Computed values

Task: estimate the DFT-HSE06 result for scandium gallium tungsten oxide (Sc3Ga3WO12) [R3].
Answer: heat of formation -2.67 eV per atom

Task: estimate the r2SCAN+rVV10 shifted to the HSE06 gap result for rubidium gold thallium antimonide (Rb3Au2TlSb2) [Pm].
Answer: calculated absorption onset energy minus bandgap 0.86 eV, E_onset (direct absorption, α = 10/μm) 1.51 eV, coefficient of direct absorption for 589 nm light 29 per μm and ideal solar conversion efficiency of a 0.5 micron thick PV cell without phonon-assisted absorption 3.7 %

Q: What does r2SCAN+rVV10 give for C20H24F6N6O2Si [P-1]?
A: The energy spacing of the two uppermost valence bands is 0.06 eV.

Q: What does r2SCAN+rVV10 give for PuTlGeS4 [P-1]?
A: The Ge 4s orbital occupancy per atom is 1.1, the mean energy of the filled germanium 4s states measured from the valence band edge is -10.64 eV, the Ge 4p orbital occupancy per atom is 2.2, the S 3p orbital occupancy per atom is 4.5 and the mean energy of the filled sulfur 3p states measured from the valence band edge is -2.89 eV.

Q: What does r2SCAN+rVV10 give for SiSeS [Cmmm] (absolute temperature 300 K)?
A: The median phonon MFP for thermal transport is 26 nm, the median v_g of heat-carrying phonons is 3.1 km s⁻¹ and the κ-weighted median phonon relaxation time is 7.2 ps.

Task: estimate the DFT-r2SCAN result for intermetallic LaYCu10 [Pmmm].
Answer: unscreened intraband plasma energy 4.98 eV, smallest eigenvalue of the unscreened plasma frequency tensor 3.87 eV, lowest plasmon energy 9.62 eV, localized surface plasmon resonance quality factor −ε_1/ε_2 at 633 nm 0.82, α_s (opaque sample) 31 % and luminous transmittance T_lum for a 10 nm thin film 40 %

Task: estimate the DFT-r2SCAN result for lithium gallium chloride (LiGaCl4) [P2_1/c].
Answer: rms vibrational amplitude of lithium along a single axis at T = 0 K 0.116 Å, rms vibrational amplitude of gallium along a single axis at T = 0 K 0.052 Å and rms vibrational amplitude of chlorine along a single axis at T = 0 K 0.069 Å

Task: estimate the PBE0 result for a N–Cu defect pair (N_O–Cu_i) in α-quartz SiO2 [P3_221].
Answer: binding energy E_b for (N_O-Cu_i)•• formed from N_O× + Cu_i•• (isolated defects minus complex) 0.79 eV, binding energy E_b for (N_O-Cu_i)• formed from N_O× + Cu_i• (isolated defects minus complex) 1.47 eV and binding energy E_b for (N_O-Cu_i)× formed from N_O′ + Cu_i• (isolated defects minus complex) 2.32 eV

Task: estimate the DFT-r2SCAN result for Sr3ZnGa3 [C2/m].
Answer: closest Ga–Ga contact distance 2.59 Å, shortest Zn–Ga bond length 2.68 Å and shortest Sr–Ga bond length 3.26 Å

Task: estimate the r2SCAN+rVV10 result for calcium indium antimonide (CaIn2Sb) [P4/mmm].
Answer: R at λ = 450 nm 67 %, R at λ = 550 nm 72 %, R at λ = 633 nm 75 % and R at λ = 650 nm 74 %

Q: What does DFT-r2SCAN give for Y2PdGa2 [C2/m]?
A: The Y 4d contribution to N(E_F) in states per eV per Y atom is 0.63, the Pd 4d contribution to N(E_F) in states per eV per Pd atom is 0.19, the Ga 4s contribution to N(E_F) in states per eV per Ga atom is 0.021 and the Ga 4p contribution to N(E_F) in states per eV per Ga atom is 0.48.

Task: estimate the r2SCAN+rVV10 result for barium dysprosium copper telluride (BaDyCuTe3) [Cmcm].
Answer: bulk/shear modulus ratio 1.95, compressional wave velocity 3.26 km s⁻¹, transverse sound velocity 1.80 km s⁻¹, v_m 2.01 km s⁻¹, characteristic Debye temperature Θ 191 K and κ_min 0.39 W m-1 K-1

Task: estimate the DFT-r2SCAN result for a neutral Y-site vacancy (VY) in lanthanum yttrium oxide (La3YO6) [R-3] (Wyckoff position 3a at (0, 0, 0), Y-rich limit).
Answer: energy of formation with atoms fixed at their unrelaxed positions 15.18 eV and ΔM_tot 1 μ_B

Task: estimate the DFT-r2SCAN result for scandium hafnium iridium silicide (ScHfIr4Si2) [Amm2].
Answer: worst-axis resistivity scaling figure of merit ρ_0 × λ 24.2 ×10⁻¹⁶ Ω m²

Task: estimate the LAK result for Sn5GeSi2C2 [Cm] (remark: doubtful: it includes the strain energy of another functional's geometry).
Answer: ΔE_mix vs. Imm2 Sn5GeSi4 and Imm2 Sn5GeC4 76.70 meV atom⁻¹

Task: estimate the r2SCAN+rVV10 result for C4H2N2O4 [P2_1/c] (under 4.5 GPa).
Answer: mean atomic volume 8.4 Å³/atom

Task: estimate the r2SCAN+rVV10 result for C14H11DyN2O11 [P-1] (remark: 4f levels left out).
Answer: energy above the ground-state hull 159 meV atom⁻¹ and mass density 2.41 g/cm³

Q: What does DFT-r2SCAN give for the (110) face of strontium indium fluoride (SrInF5) [C2/c] (F termination above F and F, from the bulk band edges)?
A: The surface ionization potential (IP) is 11.52 eV.

Task: estimate the r2SCAN+U result for CuTeF6 [P-1].
Answer: mean atomic volume 14.2 Å³/atom

Task: estimate the r2SCAN+rVV10 result for Te0.29As0.28Se0.22Ge0.21 glass (remark: a learned potential made the glass; this method failed its lab check; its conductivities tend to be low).
Answer: κ_AF(100 K) 0.127 W m-1 K-1, κ_AF(150 K) 0.133 W m-1 K-1, κ_AF(200 K) 0.136 W m-1 K-1, κ_AF(250 K) 0.137 W m-1 K-1, κ_AF(400 K) 0.139 W m-1 K-1 and κ_AF(500 K) 0.139 W m-1 K-1

Q: What does r2SCAN+rVV10 give for intermetallic SrPdBi [P-6m2]?
A: The Pd 4d orbital occupancy per atom is 9.5, the normalized first moment of the occupied Pd 4d projected density of states about E_F is -2.57 eV, the Bi 6s orbital occupancy per atom is 1.8, the normalized first moment of the occupied Bi 6s projected density of states about E_F is -10.97 eV, the Bi 6p orbital occupancy per atom is 4.1 and the normalized first moment of the occupied Bi 6p projected density of states about E_F is -2.39 eV.

Task: estimate the r2SCAN with HSE06 band edges result for the N self-interstitial (N_i) in Sr2PO3N [Pnma] (in the growth regime where the defect forms most readily).
Answer: energy of formation for net charge +3 with the electron chemical potential at the VBM 1.50 eV, energy of formation for net charge +2 with the electron chemical potential at the VBM 1.31 eV, energy of formation for net charge 0 with the electron chemical potential at the VBM 3.92 eV, energy of formation for net charge -1 with the electron chemical potential at the VBM 6.76 eV and energy of formation for net charge -2 with the electron chemical potential at the VBM 10.82 eV

Q: What does BEEF-vdW give for the (010) face of ZnCd4Se2Te3 [Imm2] (6.6 Å thick film) (remark: doubtful: it includes the strain energy of another functional's geometry)?
A: The specific surface energy is 0.30 J/m².

Q: What does DFT-r2SCAN give for the 193Ir Mössbauer effect in intermetallic Lu3Ir2Hg [P4/mmm]?
A: The Ir Mössbauer shift δ (w.r.t. Ir metal) is 1.20 mm/s.

Q: What does DFT (LDA) give for an Al dopant on a Ge site (AlGe) (site 4 of 6) in SnGe3Si [Cm] (1 out of 18) (remark: doubtful)?
A: The substitutional energy is 0.15 eV.

Task: estimate the DFT-r2SCAN result for Fe5Co4Al [P4/mmm].
Answer: shear modulus 110 GPa and modulus of elasticity 277 GPa

Q: What does DFT-r2SCAN give for strontium copper germanide (Sr2CuGe) [P2_1/m]?
A: The Sr 4d contribution to N(E_F) in states per eV per Sr atom is 0.40, the Cu 3d contribution to N(E_F) in states per eV per Cu atom is 0.058, the Ge 4s contribution to N(E_F) in states per eV per Ge atom is 0.019 and the Ge 4p contribution to N(E_F) in states per eV per Ge atom is 0.42.

Q: What does DFT-HSE06 give for Rb3PmF6 [P21/c] (remark: 4f levels left out)?
A: The calculated energy band gap is 8.30 eV.

Task: estimate the TM result for LiO [P42/mnm] (at 20 GPa).
Answer: mean atomic volume 7.0 Å³/atom
In experiments on LiO (P63/mmc) at ambient pressure, the volume is 8.47 Å³/atom (diffraction).

Q: What does DFT-r2SCAN give for ullmannite NiSbS?
A: The unscreened intraband plasma energy is 2.47 eV, the lowest plasmon energy is 6.21 eV, the α_s (opaque sample) is 49 %, the luminous transmittance T_lum for a 10 nm thin film is 28 % and the absorptive part ε_2 of the interband dielectric function averaged from 800 to 2500 nm is 29.

Task: estimate the DFT-r2SCAN result for intermetallic Mg4Rh2GaAl [P-6m2].
Answer: Rh 4d contribution to N(E_F) in states per eV per Rh atom 0.56, Ga 4s contribution to N(E_F) in states per eV per Ga atom 0.067, Ga 4p contribution to N(E_F) in states per eV per Ga atom 0.91 and Al 3p contribution to N(E_F) in states per eV per Al atom 0.97

Q: What does DFT-r2SCAN give for Fe 2p in grattarolaite (Fe3O7P) (reference: LaFePO, in space group 129)?
A: The initial-state contribution to the binding energy shift is 1.02 eV.